Formula, Symmetry, Case, Functional, Remark, Result, lab value
Sr₄GeP₄, No. 218, -, r2SCAN+SOC, -, VB spin splitting 0.00 meV; conduction-band spin splitting 0.00 meV, -
TlAs2O6, P-31m, at 300 K, DFT-r2SCAN, -, cubic anharmonic force as a percentage of the harmonic force at classical thermal displacements 12; percentage contribution of four-phonon processes to the scattering of heat-carrying phonons 5; percentage of lattice thermal conductivity from wave-like tunnelling 6, -
Pr3Si2S8I, C2/c, -, DFT-r2SCAN, -, principal component of the electric field gradient at the silicon site -0.88 ×10²¹ V/m²; EFG asymmetry parameter η at the Si site 0.38; principal component of the electric field gradient at the iodine site -22.3 ×10²¹ V/m²; EFG asymmetry parameter η at the I site 0.31; magnitude of CQ(I) 371 MHz; highest I NQR frequency 109 MHz, -
Hf₃TiC₄, No. 65, -, DFT-r2SCAN, -, Hf 5d PDOS at EF (states/eV/Hf atom) 0.073; Ti 3d PDOS at EF (states/eV/Ti atom) 0.13; C 2p PDOS at EF (states/eV/C atom) 0.14, -
NbS (niobium monosulfide), No. 187, "ε_biax = +2% in the (101̄0) plane, all other strains zero", DFT-r2SCAN, -, minimum optical phonon frequency ω_min at the Γ point (imaginary modes negative) 323.6 cm^-1, -
Pd₃Au₂Zn, No. 65, -, DFT-HSE06, -, computed energy gap 0.00 eV, -
Mg₄AuIn, No. 97, -, LDA (VWN), -, computed energy gap 0.00 eV, -
Cd2ScNbO6, P21/c, -, DFT-r2SCAN, -, heat of formation -2.51 eV/atom, -
In₅GaAs₂Sb₄, No. 8, -, AM05, doubtful: it includes the strain energy of another functional's geometry, heat of formation -0.13 eV/atom, -
Hf₀.₇₄Si₀.₂₆O₀.₉₃₈N₀.₇₀₈ glass, -, -, r2SCAN+rVV10, a learned potential made the glass, Cahill-Pohl minimum thermal conductivity at room temperature 0.98 W m-1 K-1; high-temperature k_min from the Cahill model 1.1 W m-1 K-1; compressional wave velocity 5.15 km s⁻¹; transverse sound velocity vt 2.73 km s⁻¹, -
YCoGe₃, No. 65, -, DFT-r2SCAN, -, interband contribution to ε2 at 0.5 eV 46; interband contribution to ε2 at 0.75 eV 26; interband contribution to ε2 at 1 eV 17; interband contribution to ε2 at 1.25 eV 15; interband contribution to ε2 at 1.5 eV 14; interband contribution to ε2 at 2 eV 17, -
hexagonal Pt₂Si₃(0001)/monoclinic Al₂O₃(100) stack, -, -, r2SCAN+rVV10, -, minimum distance across the interface d_min 2.64 Å; dipole potential step across the interface 0.51 eV, -
Y5Bi4S, I4/m, "neutral Y vacancy (next to 4 Bi and 2 S), 30-atom cell", DFT-r2SCAN, -, average outward movement of the atoms coordinating the defect site 0.022 Å; greatest distance moved by any host atom 0.320 Å, -
KTl2AsCl6, R-3, -, r2SCAN+rVV10, -, principal component of the electric field gradient at the potassium site 1.66 ×10²¹ V/m²; EFG asymmetry parameter η at the K site 0.00; magnitude of CQ(K) 2.42 MHz; highest K NQR frequency 1.21 MHz; principal component of the electric field gradient at the thallium site 2.16 ×10²¹ V/m²; EFG asymmetry parameter η at the Tl site 0.00, -
Zn₃Mn₉O₁₆, No. 115, -, r2SCAN+U and HSE06, -, maximum e33 over all directions 0.09 C/m²; piezoelectric coefficient d33 maximized over crystal orientation 0.6 pC/N; largest piezoelectric shear constant d 1.3 pC/N; magnitude of the hydrostatic piezoelectric coefficient dh 0.0 pC/N; maximum longitudinal piezoelectric voltage coefficient 6.4 mV m/N; max. thickness-mode k² 0.0 %, -
Sr2GaTaO6, C2/m, at 600 K, DFT-r2SCAN, -, phonon thermal conductivity (κph) 2.6 W m-1 K-1; lattice thermal conductivity κl in the absence of isotopic disorder 2.6 W m-1 K-1; lattice contribution to the thermal conductivity with 100 nm grains 2.5 W m-1 K-1; lattice heat diffusivity 0.83 mm²/s; isochoric heat capacity Cv 3.17 MJ/(m³ K); heat-capacity-weighted phonon–phonon linewidth in per cent of frequency 7.0, -
Ba4Ru3O10, Cmce, -, revTPSS, -, m_spin(Ru) 0.85 Bohr magnetons, "ordered moment 1 μB (for Ru, roughly, the largest, on the Ru at the trimers' ends)"
Ba₆Y₂Co₄O₁₅, No. 13, -, r2SCAN+U, -, B0 92 GPa, -
YIr2B2, Fddd, -, DFT-r2SCAN, -, principal component of the electric field gradient at the yttrium site 9.33 ×10²¹ V/m²; EFG asymmetry parameter η at the Y site 0.05; principal component of the electric field gradient at the boron site 1.44 ×10²¹ V/m²; EFG asymmetry parameter η at the B site 0.91; magnitude of CQ(B) 1.42 MHz; highest B NQR frequency 0.799 MHz, -
RbSnIO6, P6322, -, DFT-r2SCAN, -, max. polar LO freq. 709 cm^-1, -
TaNi₆Sn, No. 123, ε_biax = +2% in the (110) plane, DFT-r2SCAN, -, average volume per atom 12.6 Å^3/atom, -
Ta₃NbRu, No. 12, -, DFT-r2SCAN, -, "plasma frequency ωp 4.26 eV; rms Fermi velocity ⟨v_F²⟩^(1/2) 4.77 ×10⁵ m/s; product of electrical resistivity ρ and carrier mean free path λ 13.9 ×10⁻¹⁶ Ω m²; smallest principal plasma frequency 3.60 eV; ωp,max 4.71 eV; product of bulk resistivity and mean free path (ρ0λ) along the optimal axis 11.6 ×10⁻¹⁶ Ω m²", -
CsCdRhBr₆, No. 149, -, r2SCAN+rVV10 shifted to the HSE06 gap, -, threshold energy for direct absorption of 1 per micrometer 3.21 eV; computed E_onset − Eg 0.01 eV; threshold energy for direct absorption of 10 per micrometer 3.31 eV; direct-transition absorption coefficient α(589 nm) 0.00 per μm; ideal solar conversion efficiency of a 0.5 micron thick PV cell without phonon-assisted absorption 2.7 %, -
RbZnScSe₃, No. 63, -, r2SCAN+rVV10, -, average volume per atom 26.0 Å^3/atom, -